formula, symmetry, case, method, remark, result, observed
GeMg2N4Ti, "Pmn21, orthorhombic", -, DFT (r2SCAN), -, formation energy relative to the convex hull 80 meV/atom; cohesive energy 4.96 eV/atom; density 3.87 g/cm³, -
SbHSF10, P21/c, -, r²SCAN+rVV10, -, avg. Bader charge (Sb) 3.40 e; avg. Bader charge (H) 0.76 e; avg. Bader charge (S) 2.87 e; avg. Bader charge (F) -0.70 e, -
strontium palladium platinum antimonide (Sr2PdPt3Sb4), "P-4m2, tetragonal", -, DFT (r2SCAN), -, ε2 at 0.5 eV excluding the intraband (Drude) term 64; ε2 at 0.75 eV excluding the intraband (Drude) term 36; ε2 at 1 eV excluding the intraband (Drude) term 26; ε2 at 1.25 eV excluding the intraband (Drude) term 23; ε2 at 1.5 eV excluding the intraband (Drude) term 18; ε2 at 2 eV excluding the intraband (Drude) term 8.5, -
B3LiN6Sr4, "Im-3m, cubic", -, DFT (r2SCAN), -, K/μ 1.86; compressional wave velocity 5.98 km s⁻¹; speed of sound (transverse waves) 3.35 km s⁻¹; Debye sound velocity vD 3.73 km s⁻¹; Debye characteristic temperature 453 K; theoretical minimum κL 1.2 W m-1 K-1, -
Mg2CoNb2O8, C2/c, -, r²SCAN+U and HSE06, -, static εr 16, -
C7H6O2, "P21/c, monoclinic", -, r²SCAN+rVV10, -, conduction-band density-of-states effective mass 16 mₑ; NC (300 K) 1.6e+21 cm^-3; energy distance from the lowest conduction band to the next 0.00 eV; effective mass of a hole (m*h) 16 mₑ; hole density-of-states effective mass 16 mₑ; effective density of states for holes at room temperature 1.7e+21 cm^-3, -
barium tin zinc antimonide (BaSnZnSb2), "Cmc21, orthorhombic", -, r²SCAN+SOC, -, density of states within about 0.2 eV of the Fermi energy 0.085 states/eV per atom, -
rubidium yttrium scandium telluride (Rb2YScTe4), "P2/m, monoclinic", "Mg substituting for Y, at the defect's most favorable μ limit", r²SCAN+rVV10 with HSE06 band edges, further charges may be stable, charge-state 0 formation energy (EF at the VB maximum) 0.90 eV; charge-state -1 formation energy (EF at the VB maximum) 1.05 eV, -
calcium silver copper fluoride (CaAgCuF6), "P-1, triclinic", -, r²SCAN+U, -, magnetic moment per atom 0.0 Bohr magnetons per atom, -
magnesium tin oxide (Mg2Sn3O8), "P63mc, hexagonal", Sn-119 Mossbauer data, DFT (r2SCAN), -, Sn isomer shift relative to CaSnO3 or SnO2 0.23 mm/s; ΔEQ(Sn) -0.89 mm/s; electric field gradient Vzz at Sn 10.6 ×10²¹ V/m²; EFG asymmetry parameter η at the Sn site 0.26, -
LiNO3, R-3c, -, DFT (r2SCAN), -, nearest-neighbour N–O distance 1.25 Å; nearest-neighbour Li–O distance 2.14 Å, -
Rh-Al-Cu compound RhAl2Cu2, "P4/n, tetragonal", "m/n superlattice, m = 2, n = 2", DFT-PBEsol, -, density of states within about 0.4 eV of the Fermi energy 0.376 states/eV per atom, -
Cu, Fm-3m, (100) surface, DFT (r2SCAN), -, E_surf 1.8 J m-2, "surface energy 1.7 J/m² (single crystal, (100) face, 300 K)"
2H-tungsten ditelluride, -, -, B3PW91, -, calculated band-gap energy 1.7 eV, "WTe2 (Pmn21): band gap 0.07 eV (nanostructure, 1 layer, micro-focus laser ARPES at 30-40 K)"
C4H11AuBIN2, "P-1, triclinic", -, r²SCAN+rVV10, -, band-gap shift per unit pressure -235 meV/GPa; calculated dE_g/d ln V 2.38 eV; calculated hydrostatic deformation potential of the lowest direct gap (dE/d ln V) 2.31 eV; bulk modulus of elasticity 10.1 GPa, -
Cu2F5OP, "Imm2, orthorhombic", -, DFT-PBEsol, -, density 3.482 g/cm³; average nearest-neighbor distance 1.691 Å; length of lattice vector a 5.929 Å; lattice parameter b 6.071 Å; unit cell dimension c 7.130 Å; d_avg (Cu site to first-shell neighbours) 1.843 Å, -
Pt4SeS3, P-4m2, -, DFT (r2SCAN), -, formation energy relative to the convex hull 14 meV/atom; cohesive energy 4.76 eV/atom; density 10.24 g/cm³; formation energy with SOC -0.463 eV/atom, -
Fr3AuCl2, Immm, -, r²SCAN+rVV10 shifted to the HSE06 gap, -, static refractive index n(0) 1.84; ε∞ 3.38; n at 589 nm 1.92; zero-frequency electronic birefringence Δn(0) 0.035; double refraction for 589 nm light 0.059; Abbe's number 13, -
SrYAuTe2Se, Cmcm, -, r²SCAN+rVV10 shifted to the HSE06 gap, -, "refractive index na at 589 nm 3.58; b-axis refractive index at 589 nm 3.52; n (E ∥ c, λ = 589 nm) 3.33", -
Y3Mg2VS8, R-3m, -, DFT (r2SCAN), -, cv at 298 K 0.509 J g⁻¹ K⁻¹, -
barium nickel sulfide (BaNi2S4), "P21/m, monoclinic", at a temperature of 300 K, DFT (r2SCAN), -, lattice component of thermal conductivity (κl) 4.9 W m-1 K-1; isotopically pure κph 5.0 W m-1 K-1; phonon thermal conductivity for a grain size of 100 nm 3.3 W m-1 K-1; phononic thermal diffusivity 2.7 mm²/s; volumetric heat capacity at constant volume 1.81 MJ/(m³ K); heat-capacity-weighted relative anharmonic linewidth (% of phonon frequency) 1.1, -
O10SbV3, "P1, triclinic", -, hybrid DFT (HSE06), -, calculated Eg (direct) 3.47 eV, -
monoclinic Pt6Si5(001)/orthorhombic Zn2SnO4(101) [spinel (111)] interface, -, -, r²SCAN+rVV10, this method failed a lab check: work of separation, work of separation per unit area 1.97 J m-2, -
WSSe on MoTeS, -, -, r²SCAN+rVV10, -, binding energy per unit area 18.0 meV Å⁻²; interlayer distance d 3.44 Å; interface dipole -0.122 eV, -
S2Se6Te2Ti5, "P3m1, trigonal", -, optB88-vdW, doubtful: it includes the strain energy of another functional's geometry, formation energy from the elements -1.2 eV/atom, -
alpha-Ga2O3, R-3c, +1.2% biaxial strain in the (10-10) plane, hybrid DFT (HSE06), -, unit cell dimension c 13.62 Å; density 6.344 g/cm³; average nearest-neighbor distance 1.927 Å; d_min(O–first shell) 1.926 Å; maximum first-shell bond length around oxygen 2.104 Å; out-of-plane strain normal to (10-10) -0.934 %, "unstrained Ga2O3 (R-3c): a = 4.982, c = 13.433 Å (powder); unstrained Ga2O3 (corundum, R-3c): density 6.44 g/cm³ (calculated from unit cell)"
tungsten monohydride, "P63/mmc, hexagonal", -, r²SCAN + SOC, "The undoped crystal's own electrons and holes change the coefficient by 10 μV/K or more up to 10²¹ per cm³ at 300 K, up to 10²¹ at 600 K and up to 10²¹ at 900 K, and the second set's often at heavier doping and lower temperature too. Those values hang on the overlap, and on giving electrons and holes the same relaxation time. r2SCAN can close a real gap", intrinsic thermopower at room temperature with a scattering rate proportional to the density of states 7 uV/K; intrinsic thermopower at 600 K with a scattering rate proportional to the density of states 5 uV/K; intrinsic thermopower at 900 K with a scattering rate proportional to the density of states -4 uV/K, -
Nb4FeSi, P4/mcc, -, DFT (r2SCAN), -, largest local spin moment inside an integration sphere 1.86 Bohr magnetons, -
C14H16N14Zn, "C2/m, monoclinic", -, r²SCAN+rVV10, -, mean Zn Bader volume 9.2 Å³; mean C Bader volume 9.9 Å³; mean N Bader volume 13.4 Å³; mean H Bader volume 5.6 Å³, -
Na2InAlSeS3, P1, -, DFT-PBEsol, -, frequency of the lowest Γ-point optical mode (negative values denote imaginary frequencies) 68.60 1/cm; ⟨ε∞⟩ 4.642; long-wavelength index of refraction (isotropic average) 2.155, -
zinc-blende indium phosphide, "F-43m, cubic", Cd substituting for In, hybrid DFT (HSE06), -, ε(0/-) − Ev 0.04 eV; Ec − ε(0/-) 1.37 eV, "InP (F-43m): defect level above the valence band 0.057 eV (for Cd, acceptor)"
CeCoSb2, P4/nmm, -, DFT (r2SCAN), -, lightness in the CIE L*a*b* color space 75; CIELAB a* 3; b* 6; CIELAB chroma C* 7, -